Calculated properties

Formula & Space group & Case & measured & Functional & Result \\
\hline
rhombohedral barium zinc tin phosphide (BaZnSnP2) & R-3m & temperature: 300 & - & Boltzmann equation in PET-MAD, on a structure that the potential relaxed and DFT didn't & mean lattice thermal conductivity at 300 K by the Boltzmann equation in a learned potential 5.38 W/(m K); mean lattice thermal conductivity with one isotope of each element at 300 K by the Boltzmann equation in a learned potential 5.71 W/(m K); mean width of the phonons, as a share of their frequency, at 300 K by the Boltzmann equation in a learned potential 1.35 %; share of the lattice thermal conductivity that is tunnelling between modes at 300 K by the Boltzmann equation in a learned potential 2.93 %; share of the heat-carrying phonons' scattering that is by four-phonon collisions at 300 K by the Boltzmann equation in a learned potential 15.2 %; free path beyond which half of the heat is carried at 300 K by the Boltzmann equation in a learned potential 31.3 nm \\
magnesite (MgCO3) & R-3c & temperature: 300 & thermal conductivity = 7.95 W/(m K) (polycrystal, 99% dense, 308 K, measured on a machined disk) & Boltzmann equation in PET-MAD, on a structure that the potential relaxed and DFT didn't & mean lattice thermal conductivity at 300 K by the Boltzmann equation in a learned potential 17.37 W/(m K); lattice thermal conductivity in its best direction at 300 K by the Boltzmann equation in a learned potential 18.02 W/(m K); lattice thermal conductivity in its worst direction at 300 K by the Boltzmann equation in a learned potential 17.05 W/(m K); ratio of the best direction's lattice thermal conductivity to the worst's at 300 K by the Boltzmann equation in a learned potential 1.06; mean lattice thermal conductivity with one isotope of each element at 300 K by the Boltzmann equation in a learned potential 17.86 W/(m K); mean width of the phonons, as a share of their frequency, at 300 K by the Boltzmann equation in a learned potential 1.00 % \\
rhombohedral AlAsO3 & R-3 & temperature: 300 & - & Boltzmann equation in PET-MAD, on a structure that the potential relaxed and DFT didn't & mean lattice thermal conductivity at 300 K by the Boltzmann equation in a learned potential 25.43 W/(m K); mean lattice thermal conductivity with one isotope of each element at 300 K by the Boltzmann equation in a learned potential 25.44 W/(m K); mean width of the phonons, as a share of their frequency, at 300 K by the Boltzmann equation in a learned potential 0.94 %; share of the lattice thermal conductivity that is tunnelling between modes at 300 K by the Boltzmann equation in a learned potential 1.25 %; share of the heat-carrying phonons' scattering that is by four-phonon collisions at 300 K by the Boltzmann equation in a learned potential 1.8 %; free path beyond which half of the heat is carried at 300 K by the Boltzmann equation in a learned potential 102.0 nm \\
rhombohedral zinc beryllium selenide (ZnBeSe2) & R3m & temperature: 300 & - & Boltzmann equation in PET-MAD, on a structure that the potential relaxed and DFT didn't & mean lattice thermal conductivity at 300 K by the Boltzmann equation in a learned potential 24.38 W/(m K); lattice thermal conductivity in its best direction at 300 K by the Boltzmann equation in a learned potential 26.33 W/(m K); lattice thermal conductivity in its worst direction at 300 K by the Boltzmann equation in a learned potential 20.47 W/(m K); ratio of the best direction's lattice thermal conductivity to the worst's at 300 K by the Boltzmann equation in a learned potential 1.29; mean lattice thermal conductivity with one isotope of each element at 300 K by the Boltzmann equation in a learned potential 26.94 W/(m K); mean width of the phonons, as a share of their frequency, at 300 K by the Boltzmann equation in a learned potential 0.65 % \\
cubic Ba3Gd2Te2O12 & Pn-3m & temperature: 300 & - & Boltzmann equation in PET-OMat, on a structure that the potential relaxed and DFT didn't & mean lattice thermal conductivity at 300 K by the Boltzmann equation in a learned potential 2.61 W/(m K); lattice thermal conductivity in its best direction at 300 K by the Boltzmann equation in a learned potential 2.61 W/(m K); lattice thermal conductivity in its worst direction at 300 K by the Boltzmann equation in a learned potential 2.61 W/(m K); ratio of the best direction's lattice thermal conductivity to the worst's at 300 K by the Boltzmann equation in a learned potential 1.00; mean lattice thermal conductivity with one isotope of each element at 300 K by the Boltzmann equation in a learned potential 2.62 W/(m K); mean width of the phonons, as a share of their frequency, at 300 K by the Boltzmann equation in a learned potential 2.22 % \\